Simulation summary

At the r²SCAN level, rhombohedral NdOF in #166 (calculated at 600 K) shows a phonon thermal conductivity in the a direction inside one 100 nm grain of 3.4 W/m-K, a lattice thermal conductivity κL of an individual 100 nm crystallite along the b axis of 3.4 W/m-K and a lattice contribution to the thermal conductivity along c within one grain of size 100 nm of 2.2 W/m-K. At the r2SCAN+rVV10 level, AlSnTaO6 in #150 shows a mass density of 7.32 g/cc, an energy relative to competing phases of 73 meV per atom and a cohesive energy (E_coh) of 6.38 eV per atom. According to r²SCAN, La3Cu2Ag2 in #12 has a 400–700 nm absorption cross section per volume of a sphere in water in the small-particle limit of 27 μm²/μm³ and a 700–1350 nm absorption cross section per volume of a sphere in water in the small-particle limit of 4.8 μm²/μm³. According to r²SCAN, KHg2F8 in #2 has a heat of formation of -1.5 eV per atom. According to LDA, Hf2NbAl in #63 has an electronic DOS in a window of about ±0.2 eV centered on the Fermi energy of 0.828 states/eV per atom. At the RPA level, ScNi in Pm-3m (on the r2SCAN structure) shows a heat of formation of -0.5 eV per atom. In experiments on ScNi (Pm-3m), the formation enthalpy is -89.3 kJ/mol (by direct synthesis calorimetry). At the r2SCAN+rVV10 level, CaAlC in #166 shows a mean interband ε″ (800–2500 nm) of 8.9. According to r2SCAN + spin-orbit coupling, NaCuO in #139 (remark: The holes are so heavy that they may hop rather than move in bands, which the calculation assumes) has a S (undoped, τ ∝ 1/DOS, 900 K) of -934 μV K⁻¹. According to r²SCAN, Ca2IrPdP2 in Pmc21 has a B0 of 96 GPa. According to r²SCAN, 3C-SiC(100) with an Ir2P overlayer has an interface energy of 1.17 J/m2. At the r2SCAN+rVV10 level, NiAuO2(NO3) in #67 shows a maximum local magnetic moment of 1.56 μ_B, a μ0M of 0.00 T and an energy of the lowest non-ferromagnetic order relative to the ferromagnetic state of -37 meV per magnetic atom. At the r2SCAN + spin-orbit coupling level, negative charge carriers (e⁻) in B20 PdGa (remark: The undoped crystal's own electrons and holes change the coefficient by 10 μV/K or more up to 10²¹ per cm³ at 300 K, up to 10²¹ at 600 K and up to 10²¹ at 900 K, and the second set's often at heavier doping and lower temperature too. Those values, of which some even have their sign reversed, hang on the overlap, and on giving electrons and holes the same relaxation time. HSE06 gives these bands no gap) shows a S (600 K, doping 1e+18 cm⁻³) of 16 μV K⁻¹, a S (600 K, doping 1e+19 cm⁻³) of 16 μV K⁻¹, a S (600 K, doping 1e+20 cm⁻³) of 16 μV K⁻¹ and a S (600 K, doping 1e+21 cm⁻³) of 13 μV K⁻¹.